Calculated properties

We ran hybrid DFT (HSE06) on Pd8InSn2 (space group C2/m) and found that its theoretical VBM–CBM gap is 0.00 eV.

We ran GW (G₀W₀@r²SCAN) on WSeS (space group P-3m1) and found that its theoretical VBM–CBM gap is 1.22 eV. As measured, WSeS (P3m1) has an optical gap of 1.9 eV (film, 1 layer, 0 K, photoluminescence).

When Pd3Pt3Ag2 (space group C2/m) is calculated with DFT (r2SCAN), the theoretical VBM–CBM gap is 0.00 eV.

When CsMgFe2Cl8 (space group P-1) is calculated with hybrid DFT (HSE06), the theoretical VBM–CBM gap is 1.47 eV.

We ran r²SCAN+D3(BJ) on As2TeSeBr2 (space group Pm) (Pm order with 46% unlike pairs) and found that its theoretical VBM–CBM gap is 1.07 eV.

We ran DFT (r2SCAN) on HgBe4I10 (space group C2/m) and found that its theoretical VBM–CBM gap is 2.13 eV.

We ran DFT (r2SCAN) on ordered Cd0.25Zn0.75O (space group R-3m) (+2% biaxial strain in the (0001) plane, other dimensions held) and found that its theoretical VBM–CBM gap is 0.74 eV. Measurements on Cd0.25Zn0.75O (alloy, P63mc) find a band gap of 2.46 eV (film, near-band-edge luminescence).

We ran hybrid DFT (HSE06) on Y6O (space group P-31m) (on the lattice of Sc6O) and found that its theoretical VBM–CBM gap is 0.00 eV.

When ordered Cu5Sn0.5Ge0.5 (space group C2/m) (at 6 GPa) is calculated with hybrid DFT (HSE06), the theoretical VBM–CBM gap is 0.00 eV.

We ran r²SCAN+U on Rb2U3TaO12 (space group C2/m) and found that its theoretical VBM–CBM gap is 1.44 eV.

We ran r²SCAN+rVV10 on Ba2SiS4 (space group P21/m) and found that its theoretical VBM–CBM gap is 3.50 eV.

When NbFeAs (space group Pnma) is calculated with hybrid DFT (HSE06), the theoretical VBM–CBM gap is 0.00 eV.

When BaSn2O3 (space group C2/c) is calculated with hybrid DFT (HSE06), the theoretical VBM–CBM gap is 1.73 eV.

We ran hybrid DFT (HSE06) on SmBiNi2O6 (space group R3) (remark: 4f levels left out) and found that its theoretical VBM–CBM gap is 2.01 eV.

When MgCdSeS (space group P3m1) is calculated with hybrid DFT (HSE06), the theoretical VBM–CBM gap is 2.39 eV.

We ran hybrid DFT (HSE06) on Ag2PdSe2 (space group Immm) and found that its theoretical VBM–CBM gap is 0.00 eV.

We ran GW (G₀W₀@r²SCAN) on yavapaiite-type BaSn(PO4)2 and found that its theoretical VBM–CBM gap is 7.35 eV. Measurements on BaSn(PO4)2 (C2/m) find an optical gap of 3.65 eV (UV absorption edge, UV-Vis absorption).

We ran DFT (LDA) on a 2D sheet of ordered Hf0.8Zr0.2Se2 (space group C2/m) (2 layers) and found that its theoretical VBM–CBM gap is 0.33 eV.

When CdZn5S6 (space group R3m) is calculated with r²SCAN+rVV10, the theoretical VBM–CBM gap is 2.13 eV.

We ran hybrid DFT (HSE06) on NaLiPu2Br8 (space group P2/m) and found that its theoretical VBM–CBM gap is 3.44 eV.

When Na3AlP2 (space group Ibam) is calculated with HSEsol, the theoretical VBM–CBM gap is 2.13 eV.

When LaY (space group Pmmn) is calculated with DFT (r2SCAN), the theoretical VBM–CBM gap is 0.00 eV. Measurements on LaY (phase not stated) find a band gap of 0 eV (a metal, no gap).

When KBa7Bi2SbTe3 (space group P1) is calculated with hybrid DFT (HSE06), the theoretical VBM–CBM gap is 1.72 eV.

When Pu2OCl3 (space group C2/m) is calculated with r²SCAN+U, the theoretical VBM–CBM gap is 0.32 eV.